We ran DFT-r2SCAN on hexagonal MnSn (space group P63/mmc) (remark: the magnetic order is undecided) and found that its highest magnetic moment on any atom is 3.61 μ_B, its magnetisation μ0M is 0.91 T, its unsigned degree of spin polarisation at EF is 4 % and its magnetic energy difference ΔE = E_other − EFM (lowest-energy other order) is 1 meV per magnetic atom.
When tetragonal PbTiO3 (space group P4mm) (+2.4% biaxial strain in the (001) plane) is calculated with PW91+SOC (remark: doubtful: it relaxed to a cell whose proportions differ from the given one's by over 8%), the E_strain is 7.178 meV per atom and the avg. in-plane stress (+ = tension) is 3.114 GPa.
When orthorhombic CsSb2F7 (space group Fmm2) is calculated with a switching path (energies and Berry phases in r²SCAN), the theoretical polarization switching field is 33.5 MV/cm.
We ran DFT-PBE on Gd2MnTiO6 (space group P21/c) and found that its E_form is -2.94 eV/atom.
We ran DFT-PBEsol on tetragonal InBN2 (space group P-4m2) and found that its lowest ω_opt(Γ) (< 0 if imaginary) is 243.6 cm-1.
We ran AM05 on tetragonal ordered Ge0.5Si0.5C (space group P-4m2) and found that its volume per atom is 11.1 Å³/atom.
As measured, GaP (F-43m) at ambient pressure has a volume of 20.24 Å³/atom (diffraction). When 3C-gallium phosphide (at 2 GPa) is calculated with DFT-PBEsol, the volume per atom is 19.6 Å³/atom.
When monoclinic PdP4S5 (space group Cm) is calculated with r²SCAN+rVV10, the E_form is -0.22 eV/atom.
We ran PBEsol+DMFT at 600 K with a fixed double counting, paramagnetic on cubic LaMn4Sb12 (space group Im-3) (double counting: fixed, kelvin: 600) and found that its charge gap of the paramagnetic DMFT solution is 0.0 eV, its largest long-time local moment (z component, paramagnetic DMFT) is 2.8 μ_B and its largest DMFT instantaneous on-site magnetic moment (z component) is 3.13 μ_B.
In experiments on LaOCl (P4/nmm), the density is 5.41 g/cm³ (PbFCl type, X-ray density from lattice constants, X-ray diffraction). We ran optB86b-vdW on matlockite-type lanthanum oxychloride and found that its density ρ is 5.47 g/cm3 and its decomposition energy (negative if stable) is -217 meV per atom.
We ran vdW-DF-cx on monoclinic AgAuBr2Cl2 (space group C2/c) and found that its magnetic moment per atom is 0.00 μ_B/atom.
We ran r²SCAN+rVV10 on ZrPtGe (space group F-43m) and found that its calculated bandgap is 1.36 eV.
We ran DFT-r2SCAN on cubic LiHfIrSn (space group F-43m) and found that its density ρ is 12.43 g/cm3, its decomposition energy (negative if stable) is -90 meV per atom and its cohesive energy is 5.39 eV/atom.
When Rb2TeBr6 (Fm-3m) is measured, the bulk modulus is 15.25 GPa (powder, synchrotron X-ray diffraction to 6.8 GPa). When vacancy-ordered double perovskite Rb2TeBr6 (space group Fm-3m) is calculated with DFT-PBEsol, the incompressibility is 13 GPa.
We ran PET-OMAD-S (machine-learned potential) on alpha-germanium telluride (+2.4% biaxial strain in the (0001) plane, other dimensions held) and found that its E_strain is 9.893 meV per atom and its avg. in-plane stress (+ = tension) is 2.358 GPa.
When tetragonal Sr2ZnN2 (space group I4/mmm) (+0.75% biaxial strain in the (001) plane) is calculated with TASK (remark: doubtful), the hole conductivity effective mass (directional harmonic mean) is 0.931 m0.